According to rVV10, hexagonal GST147 (P-3m1, #164) (under biaxial strain of +1% in the (0001) plane) has a strain component in the direction normal to (0001) of -1.073 %. According to DFT-HSE06, O2 Rb1 Y1 (R-3m, #166) has a calculated band gap of 5.2 eV. When Cl3 Cs1 Hg1 (P21/c) is measured, the volume is 31.11 Å³/atom (diffraction). At the r2SCAN+rVV10 level, Cl3 Cs1 Hg1 (P4/mmm, #123) shows a cell volume per atom of 30 Å³ per atom. According to r2SCAN+rVV10, Cs4LiCl5 (P4/m) has a ρ_calc of 3.68 g/cm³, an E_compound − E_competing phases of 53 meV/atom and an E_coh of 3.38 eV atom⁻¹. At the DFT-PBE level, O7 P2 V1 (P-1, #2) shows a ρ_calc of 2.82 g/cm³, an E_compound − E_competing phases of 65 meV/atom and an E_coh of 5.56 eV atom⁻¹. According to PBE+D3(BJ), beta-elemental tin (I4_1/amd, #141) (P = 1.5 GPa) has a near-Fermi-level density of states (DOS, window half-width ≈ 0.2 eV) of 0.468 states/eV per atom and an average Fermi velocity of 12.94 10⁵ m/s. According to DFT-PBE, the (10-17) surface of LaThN2 (R-3m) has a γ_surf of 1.0 J m-2. At the PBE+D3(BJ) level, a 2D slab of ordered In0.5Ga0.5S0.5Se0.5 (P3m1, #156) (4 ML) shows a cleaving energy of 0.3 J m-2. At the PET-OMat-S (machine-learned potential) level, Hf1 Zn3 (Fm-3m, #225) shows a bulk modulus K of 95 GPa. According to DFT-r2SCAN, Te7 Tl9 (C2/m, #12) has a magnetic moment per atom of 0.0 μB/atom. According to DFT-HSE06, Ni2 O6 Sr3 (R-3c, #167) has a formation energy per atom of -2.1 eV atom⁻¹. According to DFT-HSE06, Hg1 O6 Sb2 (P-31m, #162) has a calculated band gap of 2.2 eV. According to DFT-r2SCAN, MgHg2Te3 (P3m1) has a harmonic mean of the directional hole effective masses of 0.094 m_0. Measurements on LiMgN (antifluorite type) find a density of 2.41 g/cm³. According to r2SCAN+rVV10, LiMgN (R-3m) has a ρ_calc of 2.43 g/cm³, an E_compound − E_competing phases of 34 meV/atom and an E_coh of 3.52 eV atom⁻¹. At the r2SCAN, averaged at 300 K level, lithium metaplumbate (C2/c, #15) shows an average hole effective mass of 1.73 m_0. According to DFT-r2SCAN, half-Heusler titanium cobalt antimonide (P = 8 GPa) has a lowest optical phonon frequency at Γ (imaginary shown as negative) of 255.8 1/cm. At the PBEsol+DMFT at 1200 K, paramagnetic level, La2 Mn1 Nb1 O6 (P2_1/c, #14) (double counting: following, kelvin: 1200) shows a paramagnetic DMFT band gap of 0.4 eV, a maximum persistent local magnetic moment along one axis in the paramagnetic state (DMFT) of 4.8 μB and a largest DMFT instantaneous local moment m_inst along the spin quantisation axis of 4.82 μB. At the HSE06@PBE level, Sn3SiO8 (Immm) shows a calculated band gap of 3.3 eV. According to DFT-HSE06, phosphoryl nitride (P4_1, #76) has a calculated band gap of 7.2 eV. According to DFT-r2SCAN, B1 N1 V3 (Cmcm, #63) has a maximum magnetic moment on an individual atom of 0.08 μB, a magnetic polarization J of 0.03 T, an absolute spin polarisation at the Fermi level of 1 % and an E(lowest non-FM order) − E(FM) of 0.2 meV per magnetic atom. At the DFT-r2SCAN level, Lu2 O6 Ti1 Zn1 (R3, #146) shows a cell volume per atom of 12 Å³ per atom. At the r2SCAN+rVV10 level, I10 Th1 Tl6 (C2/m, #12) shows a formation energy per atom of -0.9 eV atom⁻¹. At the DFT (LDA) level, kotulskite (PdTe) (P63/mmc) (-1.5% biaxial strain in the (0001) plane) shows a near-Fermi-level density of states (DOS, window half-width ≈ 0.2 eV) of 0.483 states/eV per atom, an average Fermi velocity of 5.891 10⁵ m/s, an E_strain of 5.800 meV/atom and an avg. in-plane stress (+ = tension) of -2.859 GPa. At the r2SCAN+D4 level, F5 H2 N1 Te1 (P2_1, #4) shows a lattice energy of 70.3 kJ mol⁻¹. According to MACE-MPA-0+D3(BJ) (machine-learned potential), In2Al2PAs3 (Pmm2) has a formation energy per atom of -0.3 eV atom⁻¹. At the r2SCAN+D4 level, H6 O1 Si2 (P2_1, #4) shows a formation energy per atom of -0.5 eV atom⁻¹. According to DFT-HSE06, AgMg2AlS4 (I-4) has a calculated band gap of 3.5 eV. According to r2SCAN+rVV10, Bi4 I3 Ir1 (C2/m, #12) has a ρ_calc of 8.23 g/cm³, an E_compound − E_competing phases of 47 meV/atom and an E_coh of 3.00 eV atom⁻¹. According to DD-r2SCANH with spin-orbit coupling, F6 K2 Sc1 Tl1 (F-43m, #216) has a DD-r2SCANH minimum direct gap minus fundamental gap of 0.00 eV. At the DFT-r2SCAN level, LuAg2Si2 (I4/mmm) shows a formation energy per atom of -0.3 eV atom⁻¹. According to DFT-PBEsol, CaAl2S4 (I-4) has an isotropic shear modulus μ (Hill approximation) of 18.68 GPa, a Hill-averaged Young's modulus of 47.09 GPa, a C11 of 88.69 GPa, a C12 of 18.86 GPa and a C13 of 22.42 GPa. At the DFT-PBE level, a 2D slab of ordered Hf0.5Ti0.5SeTe (P2/m, #10) (thickness 1 layer) (remark: doubtful: the k-mesh, or the interpolation on it, may be too coarse) shows a near-Fermi-level density of states (DOS, window half-width ≈ 0.2 eV) of 0.250 states/eV per atom.